When La₃Y₂Pb₃ [P6₃/mcm, #193] is calculated with r2SCAN, the maximum on-site magnetic moment is 0.30 μ_B, the spontaneous magnetization is 0.12 T, the Fermi-level spin polarization magnitude is 26 % and the energy of the lowest non-ferromagnetic order relative to the ferromagnetic state is 11 meV per magnetic atom.
When perovskite InCrO₃ is calculated with r2SCAN+U, the maximum on-site magnetic moment is 2.41 μ_B, the spontaneous magnetization is 0.00 T and the energy of the lowest non-ferromagnetic order relative to the ferromagnetic state is -17 meV per magnetic atom. Measurements on it find an ordered moment of 2.5 μB (for Cr, at 1.5 K, by neutron diffraction, on a polycrystal).
When Sr2Ti2O5 [P4/mmm] is calculated with r2SCAN, the maximum on-site magnetic moment is 0.21 μ_B, the spontaneous magnetization is 0.04 T and the Fermi-level spin polarization magnitude is 56 %.
When LuMnNi₃Cu [R3m, #160] is calculated with r2SCAN, the maximum on-site magnetic moment is 4.10 μ_B, the spontaneous magnetization is 0.70 T, the Fermi-level spin polarization magnitude is 46 % and the energy of the lowest non-ferromagnetic order relative to the ferromagnetic state is 27.4 meV per magnetic atom.
We ran r2SCAN+rVV10 on NbSeS [P6₃mc, #186] (remark: the magnetic order is undecided) and found that its maximum on-site magnetic moment is 0.45 μ_B, its spontaneous magnetization is 0.15 T, its Fermi-level spin polarization magnitude is 69 % and its energy of the lowest non-ferromagnetic order relative to the ferromagnetic state is 0.0 meV per magnetic atom.
We ran r2SCAN+U on NiFe₂TiO₆ [R3, #146] and found that its maximum on-site magnetic moment is 3.92 μ_B and its energy of the lowest non-ferromagnetic order relative to the ferromagnetic state is -118 meV per magnetic atom.
When Co₃CrO₈H₄ [R3, #146] is calculated with r2SCAN+rVV10, the maximum on-site magnetic moment is 2.41 μ_B, the spontaneous magnetization is 0.33 T and the energy of the lowest non-ferromagnetic order relative to the ferromagnetic state is 1 meV per magnetic atom.
When Sc₂CoRh [Fm-3m, #225] is calculated with r2SCAN, the maximum on-site magnetic moment is 1.28 μ_B, the spontaneous magnetization is 0.00 T, the Fermi-level spin polarization magnitude is 0.0 % and the energy of the lowest non-ferromagnetic order relative to the ferromagnetic state is -47.5 meV per magnetic atom.
When Ti₂Cu₃Al [P6₃/mmc, #194] is calculated with r2SCAN, the maximum on-site magnetic moment is 1.09 μ_B, the spontaneous magnetization is 0.43 T, the Fermi-level spin polarization magnitude is 4 % and the energy of the lowest non-ferromagnetic order relative to the ferromagnetic state is 73 meV per magnetic atom.
When CsFe₂F₇ [Cmcm, #63] is calculated with r2SCAN+U, the maximum on-site magnetic moment is 4.07 μ_B, the spontaneous magnetization is 0.00 T and the energy of the lowest non-ferromagnetic order relative to the ferromagnetic state is -95 meV per magnetic atom.
When U₅Co₉B₄ [P6/mmm, #191] is calculated with r2SCAN (remark: the magnetic order is undecided), the maximum on-site magnetic moment is 1.64 μ_B, the spontaneous magnetization is 0.00 T and the Fermi-level spin polarization magnitude is 0.0 %.
We ran HSE06 on HeCoF3 [I4/mcm] and found that its maximum on-site magnetic moment is 3.17 μ_B, its spontaneous magnetization is 0.00 T and its energy of the lowest non-ferromagnetic order relative to the ferromagnetic state is -175 meV per magnetic atom.
When CaFeC₂ [Amm2, #38] is calculated with r2SCAN, the maximum on-site magnetic moment is 2.30 μ_B, the spontaneous magnetization is 0.00 T and the energy of the lowest non-ferromagnetic order relative to the ferromagnetic state is -15.5 meV per magnetic atom.
When HfTiH₃ [Pma2, #28] is calculated with r2SCAN (remark: the magnetic order is undecided), the maximum on-site magnetic moment is 0.18 μ_B, the spontaneous magnetization is 0.00 T, the Fermi-level spin polarization magnitude is 0.0 % and the energy of the lowest non-ferromagnetic order relative to the ferromagnetic state is -1 meV per magnetic atom.
We ran r2SCAN on U₂ReC₂ [I4/mmm, #139] and found that its maximum on-site magnetic moment is 0.66 μ_B, its spontaneous magnetization is 0.00 T, its Fermi-level spin polarization magnitude is 0.0 % and its energy of the lowest non-ferromagnetic order relative to the ferromagnetic state is -15 meV per magnetic atom.
We ran r2SCAN+rVV10 on Bi₂Th₃Te₅ [I-43m, #217] and found that its maximum on-site magnetic moment is 0.10 μ_B, its spontaneous magnetization is 0.03 T, its Fermi-level spin polarization magnitude is 43 % and its energy of the lowest non-ferromagnetic order relative to the ferromagnetic state is 4 meV per magnetic atom.
When Mn3Rh3IrSb [R3m] is calculated with r2SCAN+rVV10, the maximum on-site magnetic moment is 3.95 μ_B, the spontaneous magnetization is 1.40 T, the Fermi-level spin polarization magnitude is 100 % and the energy of the lowest non-ferromagnetic order relative to the ferromagnetic state is 41.8 meV per magnetic atom.
We ran r2SCAN on Sr₂PtN₂ [I4/mmm, #139] and found that its maximum on-site magnetic moment is 0.52 μ_B, its spontaneous magnetization is 0.00 T and its energy of the lowest non-ferromagnetic order relative to the ferromagnetic state is -82 meV per magnetic atom.
We ran r2SCAN on AgCdF₄ [I4/mcm, #140] and found that its maximum on-site magnetic moment is 0.58 μ_B, its spontaneous magnetization is 0.00 T and its energy of the lowest non-ferromagnetic order relative to the ferromagnetic state is -4 meV per magnetic atom.
We ran r2SCAN on ScCr6Ge6 [Amm2] and found that its maximum on-site magnetic moment is 2.66 μ_B, its spontaneous magnetization is 0.00 T, its Fermi-level spin polarization magnitude is 0.0 % and its energy of the lowest non-ferromagnetic order relative to the ferromagnetic state is -205 meV per magnetic atom.
When CaYCo₂O₆ [Imm2, #44] is calculated with r2SCAN, the maximum on-site magnetic moment is 0.95 μ_B, the spontaneous magnetization is 0.12 T and the energy of the lowest non-ferromagnetic order relative to the ferromagnetic state is 28 meV per magnetic atom.
When MnTiF₆ [Fm-3m, #225] is calculated with r2SCAN, the maximum on-site magnetic moment is 4.21 μ_B, the spontaneous magnetization is 0.00 T and the energy of the lowest non-ferromagnetic order relative to the ferromagnetic state is -4 meV per magnetic atom.
We ran r2SCAN+rVV10 on Mn₂NiBe [Pmma, #51] and found that its maximum on-site magnetic moment is 3.47 μ_B, its spontaneous magnetization is 0.00 T, its Fermi-level spin polarization magnitude is 0.0 % and its energy of the lowest non-ferromagnetic order relative to the ferromagnetic state is -123 meV per magnetic atom.
We ran r2SCAN on Ru₂SbP [Pmn2₁, #31] and found that its maximum on-site magnetic moment is 0.37 μ_B, its spontaneous magnetization is 0.00 T and its Fermi-level spin polarization magnitude is 0.0 %.